Simulation summary

According to phonons alone in PBEsol, at 300 K, KIn4 (space group I4/mmm) has an electron MFP at 300 K of 10.8 nm.

At the r2SCAN+D4 level, BiI₂Cl (space group Immm, no. 71) shows a minimum energy spacing between the highest and second-highest valence bands near the band edge of 0.20 eV, a minimum eigenvalue of the hole effective-mass tensor of 1.27 m_0, a maximum eigenvalue of the hole effective-mass tensor of 1.58 m_0, a separation ΔE between the top valence band and the next lower band at the hole band edge of 0.73 eV and an avg. intralayer electron eff. mass of 0.17 m_0.

At the r2SCAN level, Na2Rh3PdB4 (space group C222) shows a magnetic moment per atom of 0.0 μB per atom.

As measured, Li3As (P63/mmc) has a volume of 16.27 Å³/atom (diffraction). At the PET-MAD-S 1.6 (machine-learned potential) level, Li3As (space group Fm-3m) shows a volume of 14 Å³ per atom.

According to PBE, LaO₂ (space group Pa3̄, no. 205) has a magnetic moment per atom of 0.3 μB per atom.

According to PBEsol, CsTi₂Sb₂H (space group P4/mmm, no. 123) has a magnetic moment per atom of 0.0 μB per atom.

Experimentally, RuAs2 (Pnnm) has a volume of 16.61 Å³/atom (diffraction). According to PET-OMat-S+D3(BJ) (machine-learned potential), marcasite-type RuAs₂ (space group Pnnm, no. 58) has a volume of 17 Å³ per atom.

At the r2SCAN+rVV10 level, BiNb₆S₈ (space group P3̄, no. 147) shows a transport spin polarisation Pt (negative for minority spin) of 0.0 %, a root mean square Fermi velocity of 3.44 10⁵ m/s, a smallest principal plasma frequency of 1.45 eV, a resistivity × mean free path (ρλ) of 35.5 10⁻¹⁶ Ω m², a resistivity–mean free path product along the most favorable axis of 17.8 10⁻¹⁶ Ω m² and a (ρλ)_max (worst axis) of 70.7 10⁻¹⁶ Ω m².